DFT results

With r²SCAN+rVV10, we obtain for B3Se [P-3m1] a volume of 13.6 A^3/atom.
Calculations on IrNb9S20 [P-1] with r²SCAN+rVV10 yield a volume of 19.6 A^3/atom.
With r²SCAN+rVV10, we obtain for KAmSe2 [R-3m] a volume of 29.9 A^3/atom.
With CHGNet 0.3.0 (machine-learned potential), we obtain for PbMoF6 [P312] (-3% [0001] uniaxial strain) a volume of 17.9 A^3/atom.
With DFT (r2SCAN), we obtain for CaTiTaIr2 [I-4m2] a volume of 20.0 A^3/atom.
Calculations on Li3PO4 [I-42m] with DFT-PBEsol yield a volume of 9.6 A^3/atom. As measured, Li3PO4 (Pnma) has a volume of 9.93 Å³/atom (diffraction).
Calculations on AlLaAgIn [F-43m] with DFT-PBEsol yield a volume of 22.8 A^3/atom.
With r²SCAN+rVV10, we obtain for CsKPb2As2 [P3m1] a volume of 34.8 A^3/atom.
With r²SCAN+rVV10, we obtain for CuAl3P2Se2 [P-4m2] a volume of 20.9 A^3/atom.
Calculations on YMn2Ge2 [I4/mmm] with DFT (r2SCAN) yield a volume of 18.1 A^3/atom.
With MACE-MPA-0 (machine-learned potential), we obtain for Nb2MnIn [P4/mmm] a volume of 17.5 A^3/atom.
Calculations on Cu2GeTe3 [Imm2] (+0.5% [001] uniaxial strain) with DFT-PBEsol yield a volume of 26.2 A^3/atom.
With CAM-B3LYP, we obtain for LuGe2NbO8 [I-4] a volume of 10.4 A^3/atom.
With HISS+SOC, we obtain for TaMoW2Co8 [P3m1] a volume of 11.7 A^3/atom.
Calculations on C8H14CaN4O8S2 [P-1] with r²SCAN+rVV10 yield a volume of 9.6 A^3/atom.
Calculations on TiMo3Mn2B4 [Amm2] with DFT (r2SCAN) yield a volume of 10.7 A^3/atom.